The element Tm has an ionization energy of 6.18 eV.

Yb's ionization energy is 6.25 eV.

The measured ionization energy of Lu is 5.43 eV.

For Hf, the ionization energy is 6.83 eV.